In experiments on C8H7N3O3S (P-1), the volume is 11.04 Å³/atom (293 K, diffraction). We ran r2SCAN+rVV10 on C₈H₇N₃O₃S (space group P1̄, triclinic) and found that its volume is 10.2 Å³/atom.